{"compound": "FeIrO3", "space_group": "P63/mmc", "method": "r2SCAN", "ΔHf [eV/atom]": -1.10}
{"compound": "Be5ZnAs2Se3", "space_group": "Imm2", "method": "r2SCAN+rVV10", "ΔHf [eV/atom]": -0.57}
{"compound": "C24H28EuLiN8S4", "space_group": "C2", "method": "r2SCAN+rVV10", "ΔHf [eV/atom]": -0.16}
{"compound": "orthorhombic SrPtAl3", "space_group": "Pnma", "method": "r2SCAN", "ΔHf [eV/atom]": -0.72}
{"compound": "monoclinic Ba2CuTi2F14", "space_group": "C2/c", "method": "r2SCAN+U", "ΔHf [eV/atom]": -3.57}
{"compound": "L10 FePt", "method": "PBEsol", "ΔHf [eV/atom]": -0.19, "measured": "formation enthalpy -45.9 kJ/mol"}
{"compound": "tetragonal CrB", "space_group": "I41/amd", "method": "PBEsol", "ΔHf [eV/atom]": -0.59, "measured": "CrB (Cmcm): formation enthalpy -75.3 kJ/mol (298.15 K)"}
{"compound": "ZnCo2O4", "space_group": "Fd-3m", "method": "r2SCAN", "ΔHf [eV/atom]": -1.50}
{"compound": "Ti2Pd2GeSi", "space_group": "R3m", "method": "PET-OMat-S (machine-learned potential)", "ΔHf [eV/atom]": -0.63}
{"compound": "rhombohedral In6GaAs7", "space_group": "R3m", "method": "PBEsol+D3", "remark": "doubtful: it includes the strain energy of another functional's geometry", "ΔHf [eV/atom]": -0.20}
{"compound": "orthorhombic Ca2CdPAs", "space_group": "Cmc2_1", "method": "HSE06", "remark": "doubtful: it includes the strain energy of another functional's geometry", "ΔHf [eV/atom]": -1.03}
{"compound": "Lu7Mn9Te32", "space_group": "P4mm", "method": "r2SCAN+rVV10", "ΔHf [eV/atom]": -0.73}
{"compound": "ZnBeSe2", "space_group": "P3m1", "method": "r2SCAN", "ΔHf [eV/atom]": -0.85}
{"compound": "orthorhombic BaSrAl2F10", "space_group": "Imm2", "method": "r2SCAN", "ΔHf [eV/atom]": -3.86}
{"compound": "orthorhombic CsK2MgF5", "space_group": "Immm", "method": "r2SCAN", "ΔHf [eV/atom]": -3.27}
{"compound": "Y2WO6", "space_group": "P42/mnm", "method": "r2SCAN", "ΔHf [eV/atom]": -3.23, "measured": "Y2WO6 (P2/c): formation enthalpy -2929 kJ/mol"}